Simulation summary

Ba2PdPtIn4 (Amm2)
functional: DFT-r2SCAN
Drude plasma frequency: 3.7 eV
rms Fermi velocity: 0.60 ×10⁶ m/s
Fermi-level density of states g(E_F) summed over spin: 0.40 per eV per atom
λ_ep: 0.36
transport electron-phonon coupling constant: 0.36
phonon energy at which the cumulative transport electron-phonon coupling reaches half its total: 8.9 meV

Ba₃SnO (P6₃/mmc)
functional: DFT-r2SCAN
atomic volume: 32.9 Å^3/atom
observed: Ba3SnO (Pm-3m): volume = 32.34 Å³/atom (diffraction)

Mg₂Rh₂Zn₃ (C2/m)
functional: DFT-r2SCAN
zz component of the Mg electric-field-gradient tensor in its principal axis system: 0.34 ×10²¹ V/m²
electric field gradient asymmetry η at the magnesium nucleus: 0.31
Mg quadrupolar coupling magnitude: 1.64 MHz
maximum magnesium nuclear quadrupole resonance (NQR) frequency: 0.484 MHz
zz component of the Rh electric-field-gradient tensor in its principal axis system: -1.33 ×10²¹ V/m²
electric field gradient asymmetry η at the rhodium nucleus: 0.10

C₁₀H₉N (P2₁/c)
functional: r2SCAN+rVV10
E_above_hull: 147 meV atom⁻¹
cohesive energy (E_coh): 5.17 eV/atom
D_calc: 1.33 g/cm³

Bi3ScO7 (C2221), electrons
functional: HSE06 + SOC
maximum power factor divided by relaxation time at 300 K: 14 ×10¹⁰ W/(m K² s)
maximum power factor divided by relaxation time at 600 K: 26 ×10¹⁰ W/(m K² s)
maximum power factor divided by relaxation time at 900 K: 25 ×10¹⁰ W/(m K² s)

film of Ag(111) on HfO₂(100) (polar orthorhombic hafnia type)
functional: r2SCAN+rVV10
interface distance d_int: 2.21 angstrom

WP2 (Cmc21)
functional: HSE06 + SOC
ratio of electrical conductivity to relaxation time at 300 K without doping: 93 ×10¹⁸ per Ω m s
ratio of electrical conductivity to relaxation time at 600 K without doping: 94 ×10¹⁸ per Ω m s
ratio of electrical conductivity to relaxation time at 900 K without doping: 96 ×10¹⁸ per Ω m s

La2YInO (P4/mmm)
functional: r2SCAN+rVV10
remark: metallic, and in good metals electrons carry most of the heat
ratio of bulk modulus to shear modulus: 1.82
longitudinal speed of sound: 4.42 km/s
sound velocity v_T (shear mode): 2.49 km/s
mean sound speed: 2.77 km/s
characteristic Debye temperature Θ: 283 K
minimum lattice contribution to the thermal conductivity: 0.62 W/m-K